r2SCAN+rVV10 run on F₂H₂NP [P2₁/c, No. 14] finished: volume = 11.3 Å³/atom; vs experiment: volume = 12.36 Å³/atom (diffraction)
r2SCAN run on ScGa3O6 [Cm] finished: volume = 11.2 Å³/atom
PBEsol run on IrAg7 [Fm-3m], +3% biaxial strain in the (001) plane finished: volume = 16.4 Å³/atom
PBEsol run on CaCd₃F₈ [Pm-3m, No. 221] finished: volume = 13.2 Å³/atom
r2SCAN+rVV10 run on AgGa₅Te₈ [P-42m, No. 111] finished: volume = 30.7 Å³/atom
MACE-MPA-0 (machine-learned potential) run on FePt₂Ta [I4/mmm, No. 139] finished: volume = 15.0 Å³/atom
r2SCAN run on Ca₃NSb₂Sc [Immm, No. 71] finished: volume = 24.4 Å³/atom
LDA+SOC run on B₃ReU [P6₃/mmc, No. 194] finished: volume = 11.0 Å³/atom; vs experiment: volume = 11.40 Å³/atom (diffraction)
PBEsol run on CuPt₃ [P4/mmm, No. 123] finished: volume = 14.1 Å³/atom
r2SCAN run on Ti6PdSb2 [P-62m] finished: volume = 18.0 Å³/atom
r2SCAN+rVV10 run on Ga₂NiTe₄ [P1, No. 1] finished: volume = 28.7 Å³/atom
r2SCAN run on Cr₃Ir₂Rh [Imma, No. 74] finished: volume = 13.6 Å³/atom
r2SCAN+U run on CaMn2(P2O7)2 [P1] finished: volume = 14.3 Å³/atom
SevenNet-0+D3(BJ) (machine-learned potential) run on LaO₂ [Immm, No. 71] finished: volume = 16.1 Å³/atom
r2SCAN run on B4 MgSe finished: volume = 26.3 Å³/atom
r2SCAN run on CuFe2IO6 [R3] (remark: not the ground state) finished: volume = 11.5 Å³/atom
MACE-MPA-0 (machine-learned potential) run on Co₂Fe₃Mn₆Ni [Cm, No. 8], Cm-type order, 67% pairs of dissimilar atoms finished: volume = 10.6 Å³/atom
PET-OMAD-S (machine-learned potential) run on CdPb₄Te₅ [I4/mmm, No. 139], +1% biaxial strain parallel to (001) finished: volume = 32.8 Å³/atom
r2SCAN run on NiW [P2₁/m, No. 11] finished: volume = 13.1 Å³/atom
r2SCAN run on AgS₂Sb [Fdd2, No. 43] finished: volume = 22.2 Å³/atom; vs experiment: AgS2Sb (C2/c): volume = 23.17 Å³/atom (diffraction)
GFN1-xTB (tight binding) run on Bi₆S₂Te₇ [C2/m, No. 12], -1.5% biaxial strain parallel to (100) finished: volume = 28.1 Å³/atom
r2SCAN run on HfSn₂ [Cmcm, No. 63] finished: volume = 22.7 Å³/atom
mBEEF run on CuH₃Sr [Cmc2₁, No. 36], at 2.5 GPa finished: volume = 12.0 Å³/atom
r2SCAN run on C₀.₀₇₃Ge₀.₉₂₇ [Fd-3m, No. 227], random substitutional alloy finished: volume = 21.1 Å³/atom
r2SCAN run on Al₄Ba₃Zn₂ [P-6m2, No. 187] finished: volume = 30.6 Å³/atom
PET-OMat-S (machine-learned potential) run on Ti3Sb [Pm-3n], -0.8% biaxial strain in the (001) plane finished: volume = 17.6 Å³/atom; vs experiment: unstrained Ti3Sb (Pm-3n): volume = 17.76 Å³/atom (diffraction)
PBEsol run on Cd₄HgS₅ [I-4m2, No. 119] finished: volume = 24.8 Å³/atom
r2SCANh run on AlNbO₆Pb₂ [Fm-3m, No. 225] finished: volume = 12.0 Å³/atom
PBEsol run on CdCu₂Hg₂Te₅ [R3m, No. 160] finished: volume = 29.8 Å³/atom
r2SCAN run on Ni3CuC [Pm-3m] finished: volume = 10.2 Å³/atom
r2SCAN run on La3Cu3Au2 [Cmcm] finished: volume = 23.3 Å³/atom
HSE06+D3(BJ) run on C₂₂H₁₀Cl₄N₂ [P-1, No. 2], at 2 GPa finished: volume = 10.8 Å³/atom; vs experiment: C22H10Cl4N2 (P-1) at ambient pressure: volume = 12.57 Å³/atom (174 K, diffraction)